## beta-WB (Cmcm)
r2SCAN+SOC results
cell volume per atom: 10.3 Å^3/atom
measured: WB (I41/amd): volume 10.27 Å³/atom (diffraction)

## TiAl3-type VPt3
DFT (r2SCAN) results
cell volume per atom: 14.7 Å^3/atom
measured: volume 14.58 Å³/atom (diffraction)

## tetragonal In2 S1 Sn1 (I-42d)
DFT (r2SCAN) results
cell volume per atom: 30.9 Å^3/atom

## beta-PbO (Pbcm), +0.8% uniaxial strain along [001]
r2SCAN+D3(BJ) results
cell volume per atom: 19.4 Å^3/atom
measured: unstrained PbO (Pbcm): volume 19.30 Å³/atom (diffraction)

## monoclinic Sb1 Te4 V1 (C2/m)
r2SCAN+rVV10 results
cell volume per atom: 30.0 Å^3/atom

## tetragonal ordered In0.8Ga0.2N (I-4), biaxially strained by +2.4% in the (001) plane
SOGGA11 results
cell volume per atom: 14.9 Å^3/atom

## Mg3Ni2PdGa3 (P-6), +1% uniaxial strain along [11-20]
optPBE-vdW results
remark: doubtful: it relaxed to a cell whose proportions differ from the given one's by over 8%
cell volume per atom: 15.8 Å^3/atom

## monoclinic Cu4 K1 Nb2 S8 Tl1 (Pm)
DFT (r2SCAN) results
cell volume per atom: 23.5 Å^3/atom